crystal  symmetry  case  functional  remark  result  measured
MAX-phase Nb2GaC  -  Nb vacancy diffusion, path: the easiest  r²SCAN on a learned potential's paths  -  Em 4.16 eV  -
H-type La2Si2O7 (001)  P-1, No. 2  top layer O, then LaO3, from the bulk band edges  hybrid DFT (HSE06)  -  surface ionisation energy 7.38 eV  -
In2PtAg  P4/mmm, No. 123  -  DFT (r2SCAN)  -  bulk modulus 104 GPa  -
Ag2CdGeTe3Se (010)  Cm, No. 8  top layer AgTe, then AgTe, from the bulk band edges  hybrid DFT (HSE06)  -  surface electron affinity 5.08 eV  -
Ca8AsP3I4  R-3m, No. 166  La atom occupying a Ca lattice site, 6c site (0, 0, 0.27), most favorable growth conditions for this defect  r²SCAN+rVV10 with HSE06 band edges  further charges may be stable  defect formation energy at mid-gap -0.31 eV  -
hexagonal Pt2Ge(10-10)/fcc Cu(110) stack, lattice match 4  -  -  r²SCAN+rVV10  -  ideal work of separation (W_sep) 3.49 J m⁻²; shortest nearest-neighbor distance across the interface 2.39 Å; interfacial contact potential 0.550 eV  -
Tl3AcU2Te6  C2/m, No. 12  -  r²SCAN+rVV10  -  CBM effective mass 0.50 m0  -
LiFe(HPO3)2  I-42d  -  r²SCAN+U  -  Pugh's ratio B/G 1.83; longitudinal sound velocity 5.80 km/s; transverse elastic wave velocity vt 3.26 km/s; average acoustic velocity 3.63 km/s; Debye temperature (ΘD) 476 K; theoretical minimum κL 1.3 W/m·K  -
ScHf2Co3  P4/mmm, No. 123  -  DFT (r2SCAN)  -  Vzz(Sc) -0.73 ×10²¹ V/m²; scandium electric field gradient (EFG) asymmetry parameter 0.00; magnitude of CQ(Sc) 3.87 MHz; Sc NQR frequency ν_NQR (highest line) 0.829 MHz; Vzz(Hf) 2.04 ×10²¹ V/m²; hafnium electric field gradient (EFG) asymmetry parameter 0.00  -
HfTcRuSb  F-43m  -  DFT (r2SCAN)  -  V/N 16.5 Å3/atom  -
CaRu2SiC  Cmcm, No. 63  -  DFT (r2SCAN)  -  σ_abs/V for a small spherical nanoparticle in water at λ = 400–700 nm 17 μm²/μm³; σ_abs/V for a small spherical nanoparticle in water at λ = 700–1350 nm 7.3 μm²/μm³  -
ordered In0.5Al0.5N  R3m, No. 160  (10-10) plane strained biaxially by +1.5%  B3PW91  -  calculated Eg^dir 2.092 eV  In0.5Al0.5N (alloy, wurtzite, P63mc): optical gap = 2.56 eV (film, sputtered on sapphire, degenerate n-type 10^20-10^21 cm-3, Burstein-Moss shifted)
cubic BAs  F-43m  +2% uniaxial strain along [001]  DFT (PBEsol)  -  lowest q = 0 optical phonon frequency ν_opt (minus sign if imaginary) 682.8 cm⁻¹; average lattice thermal conductivity at 300 K 1166 W/m·K; lattice thermal conductivity perpendicular to the c axis at 300 K 1162 W/m·K; c-axis κ_lat at 300 K 1175 W/m·K; direction-averaged lattice contribution to the thermal conductivity at 300 K with every element isotopically pure 1340 W/m·K  unstrained BAs (F-43m): thermal conductivity = 2400 W/(m K) (295 K, nanosecond TDTR with no transducer), thermal conductivity = 1320 W/(m K) (295 K); unstrained BAs (zincblende, F-43m): thermal conductivity = 1300 W/(m K) (single crystal, 298 K)
Hf2CN (110)  P4/nmm, No. 129  4.6 Å slab  r²SCAN+SOC  -  WF 2.56 eV  -
Cs3Pb2Br4Cl3  Imm2  -  r²SCAN+rVV10  -  mh* (∥ c) 0.21 m0; effective hole mass parallel to a 0.27 m0  -
CdGa4As4S  R3m, No. 160  -  DFT (r2SCAN)  -  mean energy of the filled arsenic 4s states measured from the valence band edge -10.92 eV; n(As 4p) per atom summed over filled states 3.7; mean energy of the filled arsenic 4p states measured from the valence band edge -2.91 eV; n(S 3p) per atom summed over filled states 5.0; mean energy of the filled sulfur 3p states measured from the valence band edge -3.39 eV  -